Computed values

At the r²SCAN+rVV10 level, P4/nmm LiOH(001) on I4mm BaSrTi2O6(110) [perovskite (100)] shows an ideal work of separation (W_sep) of 0.66 J/m², a shortest interfacial contact distance of 1.55 angstrom and an interface dipole potential step ΔV of -2.35 eV. At the HSE06+D3 level, RuH (Fm-3m) shows a density of 11.42 g/cm^3 and an energy relative to competing phases of 83 meV/atom. In experiments on HfSi (Pnma), the formation enthalpy is -142.26 kJ/mol. At the DFT-LDA level, hafnium monosilicide (Fm3̄m, cubic) shows a formation energy from the elements of -0.61 eV atom⁻¹. At the r²SCAN level, Rh3PdGe2 (Pmc21) (remark: metallic, and in good metals electrons carry most of the heat) shows a B/G of 3.34, a P-wave velocity V_P of 5.03 km s⁻¹, a transverse sound velocity of 2.33 km s⁻¹, a mean sound speed of 2.62 km s⁻¹, a Debye characteristic temperature of 323 K and a lower limit of lattice thermal conductivity of 0.92 W m⁻¹ K⁻¹. According to r²SCAN, Nb₂Zn₃Al (R3̄m, rhombohedral) has an optical absorption per unit volume of a small spherical particle in water between 400 and 700 nm of 12 μm²/μm³ and an optical absorption per unit volume of a small spherical particle in water between 700 and 1350 nm of 5.2 μm²/μm³. In experiments on TiS3 (P21/m), the band gap is 0.9 eV (77 K, photocurrent spectroscopy). At the r²SCAN+D4 level, titanium trisulfide (P2₁/m, monoclinic) shows a computed electronic band gap of 0.49 eV. At the r²SCAN+U+rVV10 level, CsPb2TiCl8 (P-1) shows a N_V (300 K) of 1.9e+20 cm⁻³, an energy offset ΔE to the next same-spin valence band of 1.21 eV and an absolute energy difference between the majority- and minority-spin VBMs of 1.25 eV. At the r²SCAN level, Ca₂NiRhZn (Imm2, orthorhombic) shows a hyperbolic bandwidth of 0.00 eV and an avg. Im ε_inter for λ from 800 to 2500 nm of 27.